DFT results

monoclinic MoO2 | r2SCAN meta-GGA | mean atomic volume: 10.9 Å³ per atom; vs experiment: volume = 10.96 Å³/atom (diffraction)
Al2GaAg (C2/c, #15) | r2SCAN meta-GGA | dNN(Ag–Al): 2.76 Å | dNN(Ga–Al): 2.77 Å
Ti2AsSe6 (C2/m) | r2SCAN+rVV10 | mean atomic volume: 23.1 Å³ per atom
Cu3Pd2 (C2/m, #12) | EAM (force field) | mean atomic volume: 13.2 Å³ per atom
PdSe (P4_2/m, #84) | r2SCAN meta-GGA | average volume of palladium atoms by Bader partitioning: 19.1 Å3 | average volume of selenium atoms by Bader partitioning: 21.0 Å3
ordered Al0.5Ga0.5B2 (C2/m, #12) | SevenNet-l3i5 (machine-learned potential) | formation energy from the elements: 0.16 eV atom⁻¹
Fe2Pb3F12 (P-1, #2) | r2SCAN+U | formation energy from the elements: -2.62 eV atom⁻¹
Np2ScBa3O9 (Cm, #8) | r2SCAN shifted to the HSE06 gap | refractive index n (λ → ∞): 2.03 | ion-clamped dielectric constant: 4.12 | real part of the complex refractive index at 589 nm: 2.08 | optical anisotropy Δn in the long-wavelength limit: 0.020 | birefringence (λ = 589 nm): 0.024 | photon energy at which the direct absorption coefficient reaches 1 μm⁻¹: 3.30 eV
Y6C2ON2 (C2/m, #12) | r2SCAN meta-GGA | g(EF): 0.28 per eV per atom
CdBO3H (P2_1/c, #14) | r2SCAN meta-GGA | DOS effective mass md* of the conduction band: 0.45 m_e | effective DOS Nc (T = 300 K): 7.5e+18 per cm³ | energy difference between the first and second conduction bands: 1.78 eV | hole effective mass: 2.1 m_e | hole DOS effective mass: 3.1 m_e | effective density of states at the valence band edge at 300 K: 1.4e+20 per cm³
LuOI (P4/nmm, #129), T = 300 K | r2SCAN+rVV10 | κL along a in a single 100 nm grain: 5.4 W/(m K) | grain-interior phonon thermal conductivity parallel to b at 100 nm grain size: 5.4 W/(m K) | grain-interior phonon thermal conductivity parallel to c at 100 nm grain size: 0.34 W/(m K)
Mg2Bi3Sb3O14 (R-3m, #166), holes in the valence band | r2SCAN+SOC | thermopower at 600 K for a doping level of 1e+18 cm⁻³: 780 uV/K | thermopower at 600 K for a doping level of 1e+19 cm⁻³: 581 uV/K | thermopower at 600 K for a doping level of 1e+20 cm⁻³: 383 uV/K | thermopower at 600 K for a doping level of 1e+21 cm⁻³: 182 uV/K
alpha-GaN, N_i–N_i complex | HSE06 hybrid DFT | binding energy Eb (positive = bound) for Fermi level at the valence band maximum: 1.06 eV | binding energy Eb (positive = bound) for Fermi level in the middle of the gap: 1.76 eV | binding energy Eb (positive = bound) for Fermi level at the conduction band minimum: 0.46 eV | binding energy Eb (positive = bound) for neutral pair from neutral constituents: 1.65 eV
VTa3Ba4O12 (Im-3m, #229) | r2SCAN+U | shear modulus μ: 99.6 GPa | E-modulus: 248 GPa | Poisson's coefficient ν: 0.25 | density: 8.10 g cm⁻³ | incompressibility K: 163 GPa | universal anisotropy factor AU: 0.04
amorphous Ge28Sb27Te39Se6 (at.%) | r2SCAN+rVV10 (remark: a learned potential made the glass; this method failed its lab check; its conductivities tend to be low) | vibrational thermal conductivity at 100 K in the Allen–Feldman model: 0.155 W/(m K) | vibrational thermal conductivity at 150 K in the Allen–Feldman model: 0.161 W/(m K) | vibrational thermal conductivity at 200 K in the Allen–Feldman model: 0.163 W/(m K) | vibrational thermal conductivity at 250 K in the Allen–Feldman model: 0.164 W/(m K) | vibrational thermal conductivity at 400 K in the Allen–Feldman model: 0.166 W/(m K) | vibrational thermal conductivity at 500 K in the Allen–Feldman model: 0.166 W/(m K)
Ta6CaC3S6 (C2/m, #12) | r2SCAN meta-GGA | N_3d(EF) of Ca in states/(eV·Ca atom): 0.069 | N_5d(EF) of Ta in states/(eV·Ta atom): 0.43 | N_2p(EF) of C in states/(eV·C atom): 0.052 | N_3p(EF) of S in states/(eV·S atom): 0.12